* Ca15NiIr4O24 (P2): r²SCAN+U convex hull distance ΔE_hull 41 meV/atom, density of states at the Fermi level 0.10 per eV per atom, bare electronic specific heat coefficient γ 9.7 mJ/(mol K²), volumetric mass density 5.45 g/cm3, formation energy with SOC -2.585 eV/atom
* a-IGZO (Ga:In:Zn = 39:39:22): r²SCAN+rVV10 (remark: a learned potential made the glass) phonon entropy at room temperature 2.60 k_B per atom, energy of zero-point motion 63.8 meV/atom
* zinc hydroxyfluoride (Zn(OH)F) (Pnma): r2SCAN S_vib at 50 K 4.8 J/(mol K), S_vib at 100 K 18.4 J/(mol K), S_vib at 200 K 48.8 J/(mol K), S_vib at 298 K 74.4 J/(mol K), S_vib at 600 K 128.8 J/(mol K), S_vib at 1000 K 173.2 J/(mol K)
* As1 Sb1 Sr1 (P21/m): r²SCAN+rVV10 convex hull distance ΔE_hull 18 meV/atom, cohesive energy Ec 3.47 eV/atom, density of states at the Fermi level 0.02 per eV per atom, bare electronic specific heat coefficient γ 0.15 mJ/(mol K²), volumetric mass density 5.17 g/cm3, formation energy with SOC -0.867 eV/atom
* Cr1 Se4 Te2 W2 (Pc): r²SCAN+rVV10 convex hull distance ΔE_hull 82 meV/atom, cohesive energy Ec 4.49 eV/atom, density of states at the Fermi level 0.06 per eV per atom, bare electronic specific heat coefficient γ 1.35 mJ/(mol K²), volumetric mass density 8.22 g/cm3, formation energy with SOC -0.437 eV/atom
* Cd2 La1 Rh1 (Cmcm), uniaxial [010] strain of +3%: PBEsol+DMFT linear specific heat coefficient γ 5.732 mJ/(mol K²)
* ZrTeS2 (P21/m): r²SCAN+rVV10 S_vib at 50 K 12.8 J/(mol K), S_vib at 100 K 40.0 J/(mol K), S_vib at 200 K 88.8 J/(mol K), S_vib at 298 K 123.6 J/(mol K), S_vib at 600 K 190.4 J/(mol K), S_vib at 1000 K 240.4 J/(mol K)
* a-Si39.2B3.4O5.2N52.2: r²SCAN+rVV10 (remark: a learned potential made the glass) phonon entropy at room temperature 1.193 k_B per atom, energy of zero-point motion 113 meV/atom
* Bi1 Sc3 Te2 (Immm): r²SCAN+rVV10, quasi-harmonic to first order, at constant pressure, with the electrons' part, if any heat capacity at constant pressure at room temperature (r2SCAN) 150.0 J/(mol K)
* amorphous germanium-antimony-sulfur (8 at.% Ge, 55 at.% Sb and 37 at.% S): r²SCAN+rVV10 (remark: a learned potential made the glass) phonon entropy at room temperature 4.85 k_B per atom, energy of zero-point motion 28.0 meV/atom
* 4Hc-tantalum diselenide (TaSe2): r²SCAN+rVV10 convex hull distance ΔE_hull 0.0 meV/atom, density of states at the Fermi level 0.45 per eV per atom, bare electronic specific heat coefficient γ 3.18 mJ/(mol K²), volumetric mass density 8.41 g/cm3, formation energy with SOC -0.935 eV/atom [expt.: TaSe2 (2H, P63/mmc): density = 8.66 g/cm³; TaSe2 (P63/mmc): Sommerfeld coefficient = 4.5 mJ/(mol K²) (with the Fermi surface partly gapped by charge-density waves, from the heat capacity)]
* Be1 Hg1 S2 (Pna21): r2SCAN S_vib at 50 K 20.0 J/(mol K), S_vib at 100 K 43.2 J/(mol K), S_vib at 200 K 83.6 J/(mol K), S_vib at 298 K 114.8 J/(mol K), S_vib at 600 K 178.4 J/(mol K), S_vib at 1000 K 228.0 J/(mol K)